Task: estimate the G0W0 with the Bethe-Salpeter equation (from r²SCAN) result for PbSb2O6-type SrSb$_{2}$O$_{6}$ (remark: estimated for the indirect exciton, with the direct one at 5.36 eV).
Answer: calculated E$_{g}$^opt (G0W0+BSE) 5.10 eV
When it is measured, the band gap is 5.0 eV (powder, optical).

Task: estimate the G0W0 with the Bethe-Salpeter equation (from r²SCAN) result for C$_{28}$H$_{2}$O$_{10}$N$_{28}$S$_{4}$ (P$\bar{1}$).
Answer: calculated E$_{g}$^opt (G0W0+BSE) 2.85 eV, lowest G₀W₀-BSE excitation energy at Q = 0 2.89 eV, calculated exciton binding energy included in the optical gap 0.24 eV and lowest singlet exciton binding energy based on G0W0 quasiparticle energies 0.24 eV

Task: estimate the G0W0 with the Bethe-Salpeter equation (from r²SCAN) result for Hf$_{3}$Zn$_{8}$Mg$_{24}$Li$_{4}$O$_{40}$ (P1).
Answer: calculated E$_{g}$^opt (G0W0+BSE) 4.28 eV, lowest G₀W₀-BSE excitation energy at Q = 0 4.30 eV and calculated exciton binding energy included in the optical gap 1.45 eV

Q: What does G0W0 with the Bethe-Salpeter equation (from r²SCAN) give for Ti$_{2}$HgCaO$_{6}$ (I$\bar{4}$2m) (remark: estimated for the indirect exciton, with the direct one at 2.63 eV)?
A: The calculated E$_{g}$^opt (G0W0+BSE) is 2.53 eV.

Q: What does G0W0 with the Bethe-Salpeter equation (from r²SCAN) give for GaScO$_{3}$ (C2/m)?
A: The calculated E$_{g}$^opt (G0W0+BSE) is 5.62 eV, the lowest G₀W₀-BSE excitation energy at Q = 0 is 5.62 eV and the calculated exciton binding energy included in the optical gap is 0.43 eV.